GGA-PBEsol run on Be2ZnSe2Te in I-4m2 finished: lowest optical phonon at the zone centre (negative if imaginary) = 79.94 cm⁻¹, mean electronic relative permittivity = 7.030, long-wavelength refractive index (mean over directions) = 2.651, birefringence (extraordinary less ordinary index) = 0.014
r²SCAN+U+rVV10 run on NH4CoBr3 in P-1 finished: energy of formation = -0.6 eV per atom
r2SCAN meta-GGA run on H6 N1 O4 P1 in I-42d finished: distance to the next valence band = 0.00 eV
LAK run on La2PdZnSb2O2 in P-4m2 (remark: doubtful: it includes the strain energy of another functional's geometry) finished: energy of formation = -2.0 eV per atom
r²SCAN+U run on CoPO4 in Pnma finished: mean spins with what they induce (Co) = 4 μB
r2SCAN meta-GGA run on Hf3GaN in Pm-3m finished: shear modulus = 16.4 GPa, Young's modulus = 47.7 GPa
r2SCAN meta-GGA run on Ca1 Ge1 O6 Se1 in P-31c finished: bulk over shear modulus = 1.86, longitudinal sound speed = 6.94 km/s, transverse sound speed = 3.88 km/s, mean sound speed = 4.32 km/s, Debye temperature = 569 K, minimum lattice thermal conductivity = 1.6 W/(m K)
DFT-LDA run on In3 S2 Se2 in C2/m, (110) surface, 11.1 Å thick finished: work function = 5.3 eV
CHGNet 0.3.0 (machine-learned potential) run on beta-PbO2, (001) in-plane biaxial strain of +2% finished: volume = 15 Å³ per atom [experiment: unstrained PbO2 (P42/mnm): volume = 13.88 Å³/atom (diffraction)]
a dielectric-dependent hybrid+SOC run on β-(AlxGa1−x)2O3 (x = 0.625)/β-(AlxGa1−x)2O3 (x = 0.375) interface, coherently strained to (−201)-oriented β-Al1.25Ga0.75O3 finished: electron barrier from the first layer into the second = -0.488 eV, computed first layer's gap = 6.704 eV, computed second layer's gap = 6.055 eV
r²SCAN+rVV10 run on Hg1 In4 Te3 in Pmn2_1 finished: mean Bader basin volume (Hg) = 36.5 Å³, mean Bader basin volume (In) = 29.0 Å³, mean Bader basin volume (Te) = 48.2 Å³
r²SCAN+U run on Ba1 O14 P4 Ti2 in C2/c finished: bulk modulus = 61 GPa